According to r²SCAN, Cd2MnPN4 [Fmm2] has an incompressibility of 159 GPa. At the GGA-PBEsol level, Bi2Ir [Fm-3m] shows an incompressibility of 113 GPa. According to GGA-PBEsol, Ag3Cu2 [C2/m] has an incompressibility of 134 GPa. At the r2SCAN+U level, La3Mn2Sb3O14 [R-3m] shows an incompressibility of 163 GPa. According to r²SCAN, LaPtSbO6 [P312] has an incompressibility of 150 GPa. According to r²SCAN, FeCo6Ga3 [P2_1/m] has an incompressibility of 191 GPa. At the r²SCAN level, Ti3NiAl2C [Fd-3m] shows an incompressibility of 169 GPa. At the r²SCAN level, In2S3 [P2_1/m] shows an incompressibility of 29 GPa. In experiments on In2S3 (I41/amd), the bulk modulus is 63 GPa (powder, high-pressure X-ray diffraction). According to r2SCAN+rVV10, NbS2Br2 [C2/m] has an incompressibility of 27 GPa. At the r2SCAN+U level, BeNiAl4O8 [Cmc2_1] shows an incompressibility of 231 GPa. At the r²SCAN level, Sr3InRuO6 [R-3c] shows an incompressibility of 117 GPa. According to PET-OMat-S+D3(BJ) (machine-learned potential), Cu4CoSnSiS7 [P1] (remark: not the ground state) has an incompressibility of 83 GPa. According to r2SCAN+rVV10, W3MoTe2Se6 [P3m1] has an incompressibility of 49 GPa. At the r²SCAN level, La2Sc2As2O [I4/mmm] shows an incompressibility of 92 GPa. At the r²SCAN level, Ba2In2Sn [C2/m] shows an incompressibility of 29 GPa. At the r2SCAN+U level, Fe8Ti3O18 [C2/m] shows an incompressibility of 138 GPa.